[PET-OMAD-S (machine-learned potential)] NiCu2Hg (P4/mmm): frequency of the lowest Γ-point optical mode (negative values denote imaginary frequencies) = 105.9 cm^-1, average linear CTE at 300 K = 15.73 10⁻⁶/K, Grüneisen parameter at 300 K = 2.315, C_p at 300 K = 98.60 J/(mol K), S_298.15 = 146.76 J/(mol K)
[GGA-PBEsol] hexagonal La₂O₃: frequency of the lowest Γ-point optical mode (negative values denote imaginary frequencies) = 103.9 cm^-1, average linear CTE at 300 K = 12.61 10⁻⁶/K, linear thermal expansivity normal to the c-axis at 300 K = 10.46 10⁻⁶/K, α_c at 300 K = 16.89 10⁻⁶/K, Grüneisen parameter at 300 K = 1.982, C_p at 300 K = 110.10 J/(mol K); vs experimental value: linear thermal expansion coefficient 11.9 10⁻⁶/K (hexagonal), linear thermal expansion coefficient 11.9 10⁻⁶/K (298 to 1053 K), heat capacity 109 J/(mol K) (300 K)
[GGA-PBEsol] AlBNSb (R3m): frequency of the lowest Γ-point optical mode (negative values denote imaginary frequencies) = 81.87 cm^-1, average linear CTE at 300 K = 5.197 10⁻⁶/K, linear thermal expansivity normal to the c-axis at 300 K = 5.115 10⁻⁶/K, α_c at 300 K = 5.363 10⁻⁶/K, Grüneisen parameter at 300 K = 0.846, C_p at 300 K = 74.12 J/(mol K)
[PET-OMAD-S (machine-learned potential)] AlB2-type HfB₂ (P6/mmm), at 10 GPa: frequency of the lowest Γ-point optical mode (negative values denote imaginary frequencies) = 444.9 cm^-1, average linear CTE at 300 K = 5.983 10⁻⁶/K, linear thermal expansivity normal to the c-axis at 300 K = 4.552 10⁻⁶/K, α_c at 300 K = 8.844 10⁻⁶/K, Grüneisen parameter at 300 K = 1.640, C_p at 300 K = 48.87 J/(mol K); vs experimental value: HfB2 (P6/mmm) at ambient pressure: linear thermal expansion coefficient 5.73 10⁻⁶/K (293 to 1373 K), linear thermal expansion coefficient 6.39 10⁻⁶/K (polycrystal, in the basal plane, 298 to 1023 K, high-temperature X-ray diffraction), linear thermal expansion coefficient 6.81 10⁻⁶/K (along c, 300 to 1000 K, X-ray diffraction), heat capacity 11.89 cal/(mol K) (293 K)
[GGA-PBEsol] Mg2ZnTe3 (I-4m2): frequency of the lowest Γ-point optical mode (negative values denote imaginary frequencies) = 44.20 cm^-1, average linear CTE at 300 K = 5.526 10⁻⁶/K, Grüneisen parameter at 300 K = 0.535, C_p at 300 K = 142.32 J/(mol K), S_298.15 = 238.68 J/(mol K)
[GGA-PBEsol] Cd3SnTe4 (P4/mmm): frequency of the lowest Γ-point optical mode (negative values denote imaginary frequencies) = 20.88 cm^-1, average linear CTE at 300 K = 20.82 10⁻⁶/K, linear thermal expansivity normal to the c-axis at 300 K = 23.04 10⁻⁶/K, α_c at 300 K = 16.38 10⁻⁶/K, Grüneisen parameter at 300 K = 2.298, C_p at 300 K = 206.64 J/(mol K)
[GGA-PBEsol] CaGe₂ (P3̄m1): frequency of the lowest Γ-point optical mode (negative values denote imaginary frequencies) = 154.0 cm^-1, C_p at 300 K = 72.39 J/(mol K), S_298.15 = 108.33 J/(mol K)
[GGA-PBEsol] PbFCl-type SrFI: frequency of the lowest Γ-point optical mode (negative values denote imaginary frequencies) = 58.55 cm^-1, average linear CTE at 300 K = 21.36 10⁻⁶/K, Grüneisen parameter at 300 K = 0.596, C_p at 300 K = 71.91 J/(mol K), S_298.15 = 116.73 J/(mol K)
[PET-OMAD-S (machine-learned potential)] KYS₂ (R3̄m): frequency of the lowest Γ-point optical mode (negative values denote imaginary frequencies) = 102.5 cm^-1, average linear CTE at 300 K = 16.48 10⁻⁶/K, linear thermal expansivity normal to the c-axis at 300 K = 14.93 10⁻⁶/K, α_c at 300 K = 19.58 10⁻⁶/K, Grüneisen parameter at 300 K = 1.404, C_p at 300 K = 95.52 J/(mol K)
[GGA-PBEsol] ZrPd₂Si₂ (I4/mmm): frequency of the lowest Γ-point optical mode (negative values denote imaginary frequencies) = 77.57 cm^-1, average linear CTE at 300 K = 9.337 10⁻⁶/K, Grüneisen parameter at 300 K = 2.013, C_p at 300 K = 115.85 J/(mol K), S_298.15 = 150.25 J/(mol K)
[GGA-PBEsol] LiCoSe2 (R-3m): frequency of the lowest Γ-point optical mode (negative values denote imaginary frequencies) = 158.0 cm^-1, average linear CTE at 300 K = 16.50 10⁻⁶/K, Grüneisen parameter at 300 K = 1.220, C_p at 300 K = 94.52 J/(mol K), S_298.15 = 123.76 J/(mol K)
[GGA-PBEsol] L21 ZrCu₂In: frequency of the lowest Γ-point optical mode (negative values denote imaginary frequencies) = 135.3 cm^-1, average linear CTE at 300 K = 12.20 10⁻⁶/K, Grüneisen parameter at 300 K = 1.932, C_p at 300 K = 98.76 J/(mol K), S_298.15 = 149.56 J/(mol K)
[PET-OMAD-S (machine-learned potential)] FeSe2 (Pa-3): frequency of the lowest Γ-point optical mode (negative values denote imaginary frequencies) = 135.1 cm^-1, average linear CTE at 300 K = 10.61 10⁻⁶/K, Grüneisen parameter at 300 K = 1.780, C_p at 300 K = 69.15 J/(mol K), S_298.15 = 78.15 J/(mol K); vs experimental value: FeSe2 (Pnnm): heat capacity 72.9 J/(mol K) (298.15 K, quoted from a thermodynamic data assessment); FeSe2 (ferroselite, Pnnm): standard entropy 20.76 cal/(mol K) (298 K)
[GGA-PBEsol] ordered Cd₀.₅Zn₀.₅Te (P4̄m2): frequency of the lowest Γ-point optical mode (negative values denote imaginary frequencies) = 31.98 cm^-1, average linear CTE at 300 K = 6.932 10⁻⁶/K, Grüneisen parameter at 300 K = 0.728, C_p at 300 K = 48.66 J/(mol K), S_298.15 = 88.74 J/(mol K)
[GGA-PBEsol] ordered NiGe₀.₂₅Si₀.₇₅ (R3): frequency of the lowest Γ-point optical mode (negative values denote imaginary frequencies) = 106.3 cm^-1, average linear CTE at 300 K = 13.59 10⁻⁶/K, Grüneisen parameter at 300 K = 2.282, C_p at 300 K = 47.14 J/(mol K), S_298.15 = 56.46 J/(mol K)
[PET-OMAD-S (machine-learned potential)] B20 CoSi: frequency of the lowest Γ-point optical mode (negative values denote imaginary frequencies) = 186.4 cm^-1, average linear CTE at 300 K = 8.816 10⁻⁶/K, Grüneisen parameter at 300 K = 1.791, C_p at 300 K = 43.00 J/(mol K), S_298.15 = 41.20 J/(mol K); vs experimental value: linear thermal expansion coefficient 11.1 10⁻⁶/K (293 to 1073 K), heat capacity 44.335 J/(mol K) (298.15 K), standard entropy 43.1 J/(mol K)
[PET-OMAD-S (machine-learned potential)] ferroelectric LiNbO3 (R3c), at 8 GPa: frequency of the lowest Γ-point optical mode (negative values denote imaginary frequencies) = 140.2 cm^-1, average linear CTE at 300 K = 6.971 10⁻⁶/K, Grüneisen parameter at 300 K = 1.007, C_p at 300 K = 92.85 J/(mol K), S_298.15 = 81.70 J/(mol K); vs experimental value: LiNbO3 (R3c) at ambient pressure: linear thermal expansion coefficient 11.1 10⁻⁶/K (polycrystal, 293 K), heat capacity 88.5 J/(mol K) (single crystal); LiNbO3 (hexagonal, R3c) at ambient pressure: standard entropy 85.4 J/(mol K) (298 K)
[PET-OMAD-S (machine-learned potential)] ordered Ge₀.₁₂₅Si₀.₈₇₅ (P4̄m2): frequency of the lowest Γ-point optical mode (negative values denote imaginary frequencies) = 96.48 cm^-1, average linear CTE at 300 K = 2.367 10⁻⁶/K, Grüneisen parameter at 300 K = 0.360, C_p at 300 K = 20.50 J/(mol K), S_298.15 = 21.60 J/(mol K)
[GGA-PBEsol] InBSb₂ (P4̄m2): frequency of the lowest Γ-point optical mode (negative values denote imaginary frequencies) = 34.58 cm^-1, average linear CTE at 300 K = 5.308 10⁻⁶/K, Grüneisen parameter at 300 K = 0.672, C_p at 300 K = 90.44 J/(mol K), S_298.15 = 138.96 J/(mol K)
[GGA-PBEsol] Nb₂TiC₃ (Immm): frequency of the lowest Γ-point optical mode (negative values denote imaginary frequencies) = 192.4 cm^-1, average linear CTE at 300 K = 5.420 10⁻⁶/K, Grüneisen parameter at 300 K = 1.745, C_p at 300 K = 109.86 J/(mol K), S_298.15 = 95.64 J/(mol K)
[PET-OMAD-S (machine-learned potential)] In4P3As (R3m): frequency of the lowest Γ-point optical mode (negative values denote imaginary frequencies) = 38.99 cm^-1, average linear CTE at 300 K = 4.553 10⁻⁶/K, Grüneisen parameter at 300 K = 0.584, C_p at 300 K = 183.84 J/(mol K), S_298.15 = 269.12 J/(mol K)
[GGA-PBEsol] antiperovskite La₃InN (Pm3̄m): frequency of the lowest Γ-point optical mode (negative values denote imaginary frequencies) = 79.43 cm^-1, average linear CTE at 300 K = 8.378 10⁻⁶/K, Grüneisen parameter at 300 K = 1.172, C_p at 300 K = 121.85 J/(mol K), S_298.15 = 207.35 J/(mol K)
[PET-OMAD-S (machine-learned potential)] cubic Rb₂S: frequency of the lowest Γ-point optical mode (negative values denote imaginary frequencies) = 79.77 cm^-1, average linear CTE at 300 K = 31.16 10⁻⁶/K, Grüneisen parameter at 300 K = 1.612, C_p at 300 K = 76.59 J/(mol K), S_298.15 = 143.43 J/(mol K); vs experimental value: standard entropy 134 J/(mol K) (cubic, 298 K)
[GGA-PBE] antifluorite Ir₂P: frequency of the lowest Γ-point optical mode (negative values denote imaginary frequencies) = 177.5 cm^-1, average linear CTE at 300 K = 8.525 10⁻⁶/K, Grüneisen parameter at 300 K = 2.732, C_p at 300 K = 70.35 J/(mol K), S_298.15 = 94.35 J/(mol K)